DFT results

Q: What does r2SCAN give for K2NaGaO3 (potassium sodium gallium oxide) in Cmme?
A: The energy above the convex hull is 0.0 meV atom⁻¹, the atomization energy per atom is 3.82 eV atom⁻¹ and the ρ is 3.26 g/cm³.

Task: estimate the HSE06 result for a complex of an Ag dopant on a Zn site and a N dopant on an O site in zincite (ZnO).
Answer: binding energy for E_F at midgap (energy cost of separating the pair) 0.75 eV, binding energy for E_F at the CBM (energy cost of separating the pair) -0.40 eV and binding energy for neutral pair from neutral constituents (energy cost of separating the pair) 0.87 eV

Q: What does r2SCAN+rVV10 give for K6EuBr8 (potassium europium bromide) in Fm-3m?
A: The electron band mass is 0.40 m_0.

Q: What does r2SCAN give for Ca2RuPt3Ge4 (calcium ruthenium platinum germanide) in P-4m2?
A: The orbital-resolved DOS at E_F for Ca 3d (eV⁻¹ per Ca atom) is 0.33, the orbital-resolved DOS at E_F for Ru 4d (eV⁻¹ per Ru atom) is 0.58, the orbital-resolved DOS at E_F for Pt 5d (eV⁻¹ per Pt atom) is 0.23, the orbital-resolved DOS at E_F for Ge 4s (eV⁻¹ per Ge atom) is 0.056 and the orbital-resolved DOS at E_F for Ge 4p (eV⁻¹ per Ge atom) is 0.34.

Q: What does PBEsol give for BaPb3O4 (barium lead oxide) in I4mm (+1.5% uniaxial strain along [100])?
A: The mean atomic volume is 20.3 A^3/atom.

Task: estimate the HSE06 result for Mg3MoN3 (magnesium molybdenum nitride) in Cmcm.
Answer: highest Mo on-site moment magnitude within atom-centered spheres 0.36 μ_B

Q: What does r2SCAN+rVV10 and r2SCAN give for CsErZnSe3 in Cmcm?
A: The centre wavenumber of the strongest Raman band is 199 cm-1, the area percentage of the strongest Raman peak is 24, the scattering efficiency of the most intense Raman band is 170 ×10⁻⁹ per cm per sr, the Raman efficiency (total) is 720 ×10⁻⁹ per cm per sr and the mean optical dielectric constant is 5.06.

Q: What does r2SCAN give for Mg2Pd5Pt5 in C2/m?
A: The unscreened Drude plasma frequency ħω_p is 4.38 eV, the unscreened plasma energy (minimum over polarisation directions) is 2.83 eV, the plasmonic figure of merit −ε′/ε″ at 633 nm is 0.63, the solar-weighted absorptance of an optically thick sample is 28 %, the fraction of daylight transmitted by a 10-nm-thick film is 21 % and the hyperbolic spectral bandwidth Δ(ħω) is 0.00 eV.

Task: estimate the r2SCAN result for the (021) surface of Hf5B6 in Cmmm (ending in half a plane of Hf over Hf, Hf and B).
Answer: perpendicular relaxation of the outermost hafnium atoms away from the slab's central plane -0.17 Å

Q: What does r2SCAN+U shifted to the HSE06 gap give for FrFePO4·6H2O in Imm2?
A: The photon energy at which the direct absorption coefficient reaches 1 μm⁻¹ is 6.12 eV, the calculated blueshift of the absorption onset from the bandgap is 2.54 eV, the photon energy at which the direct absorption coefficient reaches 10 μm⁻¹ is 7.33 eV, the optical absorption coefficient for vertical transitions at a wavelength of 589 nm is 0.00 per μm and the η_max of an ideal 0.5 μm thick solar cell (direct transitions only) is 0.0 %.

Task: estimate the r2SCAN result for La3Mg2Au2Si4 (lanthanum magnesium gold silicide) in Immm.
Answer: C11 136 GPa, C12 45.1 GPa, C13 43.9 GPa, C22 167 GPa, C23 55.4 GPa and C33 163 GPa

Task: estimate the r2SCAN result for the Y-Ti compound YTi2 in Cmcm (remark: The state that began with all its spins parallel has lost its moments, and lies 20 meV per spin above this order in r2SCAN, which is far less than parallel spins do in the model. So its spins don't follow the model, and none of these values can be relied on).
Answer: average spin moment per Ti atom including induced moments 0.85 μ_B

Task: estimate the r2SCAN+D3(BJ)-ATM result for CdCuAgSiSe4 in I-4.
Answer: formation enthalpy -0.44 eV atom⁻¹

Q: What does r2SCAN+rVV10 give for amorphous Nb0.59Ti0.18Ba0.13Si0.1O2.17 (remark: a learned potential made the glass)?
A: The mean Born charge of Ba is 2.96 e, the mean Born charge of Nb is 5.89 e, the mean Born charge of O is -2.38 e, the mean Born charge of Si is 3.95 e and the mean Born charge of Ti is 4.94 e.

Task: estimate the r2SCAN with HSE06 band edges result for ZrC on InAs(001) (remark: this method failed a lab check: a barrier's change between two contacts on one III–V crystal; this method failed a lab check: a barrier's change between two nitrides or other such compounds on Si or Ge).
Answer: Φ_Bn -0.584 eV and Φ_Bp 0.834 eV

Task: estimate the r2SCAN result for LiTlCaF6 (lithium thallium calcium fluoride) in P42nm.
Answer: electron band mass 0.89 m_0

Task: estimate the PBEsol result for an Y dopant on an Au site in A15 AuTa3 (1 in 8).
Answer: substitution energy E_sub 2.15 eV

Q: What does r2SCAN give for the Ac-Ni compound AcNi2 in P6/mmm?
A: The incompressibility is 84 GPa.

Task: estimate the r2SCAN+rVV10 result for CaMgSnAs2 (calcium magnesium tin arsenide) in Cmc21.
Answer: VB1–VB2 splitting 0.15 eV

Q: What does r2SCAN give for the (10-10) surface of BiZnF6 in P-31c (ending in ZnF2 over 2 F)?
A: The vacuum work function is 8.11 eV.

Q: What does r2SCAN give for Sc2NbSi2 (scandium niobium silicide) in P4/mbm?
A: The number of 3d electrons per scandium atom in filled states is 1.9, the E_F-referenced center of mass of the occupied Sc 3d partial DOS is -1.76 eV, the number of 4d electrons per niobium atom in filled states is 4.3, the E_F-referenced center of mass of the occupied Nb 4d partial DOS is -1.55 eV, the number of 3p electrons per silicon atom in filled states is 3.1 and the E_F-referenced center of mass of the occupied Si 3p partial DOS is -2.72 eV.

Q: What does Boltzmann equation in r2SCAN+U give for WAlOF5 in I4/m (temperature: 300)?
A: The mean fractional phonon linewidth ⟨Γ/ω⟩ at room temperature from r²SCAN+U is 3.0 % and the relative contribution of phonon coherences to the lattice thermal conductivity at room temperature (BTE, r2SCAN+U) is 7.54 %.

Q: What does r2SCAN give for RhNaGeO4 in Imma?
A: The mean Bader charge on sodium atoms is 0.88 e, the mean Bader charge on rhodium atoms is 1.32 e, the mean Bader charge on germanium atoms is 2.45 e and the mean Bader charge on oxygen atoms is -1.16 e.

Q: What does r2SCAN+U+rVV10 give for Fe3(SO4)2(OH)5·2H2O in P1?
A: The net magnetization is 0.00 μB/atom.

Q: What does TPSS give for marcasite FeS2 in Pnnm?
A: The mean atomic volume is 13.6 A^3/atom.
As measured, it has a volume of 13.61 Å³/atom (diffraction).

Task: estimate the r2SCAN result for the Y-Pt-Zn-Sn compound Y2Pt4ZnSn3 in P-4m2.
Answer: hyperbolic spectral bandwidth Δ(ħω) 0.00 eV and mean ε2 over 800–2500 nm (interband only, no Drude term) 34

Task: estimate the r2SCAN result for Y2Ni3PdGe4 (yttrium nickel palladium germanide) in P-4m2.
Answer: bulk resistivity at room temperature 23.0 uOhm cm

Task: estimate the r2SCAN result for Mg6GaSn in P4/mmm.
Answer: λ at the reflectance dip 480 nm and reflectance at the dip 75 %

Task: estimate the r2SCAN result for the Sc-Pd-Ga-Al compound Sc4PdGaAl2 in R-3m.
Answer: mean ε2 over 800–2500 nm (interband only, no Drude term) 27

Task: estimate the r2SCAN result for Sr2Au2In3 in C2/m.
Answer: hyperbolic spectral bandwidth Δ(ħω) 0.00 eV and mean ε2 over 800–2500 nm (interband only, no Drude term) 44

Task: estimate the PET-MAD-S 1.6 (machine-learned potential) result for Ga2Al3P2Sb3 in R3m.
Answer: incompressibility 61 GPa

Q: What does HSE06 + SOC give for ZnP4 (zinc phosphide) in P41212?
A: The thermoelectric power of the undoped crystal at 900 K with density-of-states scattering is -243 μV K⁻¹.